DFT results

According to r2SCAN, from the optical spectrum, Ca7Sb3O2 [I4/mmm] has a Drude plasma energy ħω_p of 2.01 eV.
When BP (F-43m) is measured, the formation enthalpy is -115.5 kJ/mol (298 K, fluorine combustion calorimetry). At the DFT (r2SCAN) level, zinc-blende BP [F-43m] shows an E_f of -0.5 eV/atom.
At the r2SCAN+DMFT at 600 K with a fixed double counting level, TiMnN [P4/nmm] (double counting: fixed, bands: r2scan, kelvin: 600) shows a share of the density of states projected onto magnetic ions at the poorer gap edge in dynamical mean-field theory (0 if there is no gap or a wide band sets it) of 0.00 %.
According to DFT (r2SCAN), Al3GaPt4Ca2 [P-4m2] has an ε′(633 nm) of -12 and an imaginary part of the dielectric function at 633 nm of 12.
According to DFT (r2SCAN), W2ScYN6 [C2/c] has a u_rms(W) along a at 298 K of 0.058 angstrom, a root-mean-square displacement of tungsten atoms along b at 298 K of 0.068 angstrom, a u_rms of W along c at 298 K of 0.060 angstrom, a u_rms(N) along a at 298 K of 0.085 angstrom, a root-mean-square displacement of nitrogen atoms along b at 298 K of 0.091 angstrom and a u_rms of N along c at 298 K of 0.082 angstrom.
According to DFT (r2SCAN), Al2CaAs2 [R-3m] has a bandgap pressure coefficient α_P of -36.2 meV/GPa, a calculated band gap volume deformation potential of 2.31 eV, a calculated volume deformation potential of the minimum direct band gap of -6.12 eV and a B of 63.9 GPa.
At the DFT (LDA) level, CdAs2 [I4122] (under uniaxial strain of +0.8% in the [001] direction) shows a lowest optical phonon frequency at Γ (imaginary shown as negative) of 49.08 1/cm.
At the r2SCANh level, Ca2AgAlTe4 [I-42m] shows a calculated E_g of 2.5 eV.
At the DFT (r2SCAN) level, the (11-20) surface of VGe2 [P6222] (film thickness 8.7 Å) shows a surface energy γ of 1.3 J m⁻².
According to HSEsol, Zn2CdBe2Te5 [I-4m2] (remark: without LO-TO splitting) has an ω_max(Γ) of 493 1/cm.
According to r2SCAN+U, Mn3NbP4O16 [P1] has a magnetization M of 0.0 μ_B/atom.
At the DFT (r2SCAN) level, PtZnSn [F-43m] shows an electron occupation of the 5d subshell per platinum atom of 9.2, a platinum 5d band centre (filled states only, Fermi level at zero) of -3.76 eV, an electron occupation of the 3d subshell per zinc atom of 10, a zinc 3d band centre (filled states only, Fermi level at zero) of -7.36 eV, an electron occupation of the 5s subshell per tin atom of 1.6 and a tin 5s band centre (filled states only, Fermi level at zero) of -7.73 eV.
According to PET-OMat-S (machine-learned potential), CrTi2 [I4/mmm] has a single-crystal elastic constant C44 of 3.99 GPa and a Poisson's ratio (Hill) of 0.437.
At the r2SCAN+rVV10 level, the rhombohedral InSe (0001)/BaWO4 (101) interface shows a separation work of 0.23 J m⁻², a minimum atom–atom distance between film and substrate of 3.12 angstrom and an interface dipole barrier of 0.28 eV.
According to r2SCAN+rVV10, P42/mnm Ti2N(111) on Pnma Sb2S3(100) has a minimum atom–atom distance between film and substrate of 2.29 angstrom and an interface dipole barrier of -0.552 eV.
At the r2SCAN+U level, In2Co3O8 [C2/m] shows a K_0 of 200 GPa.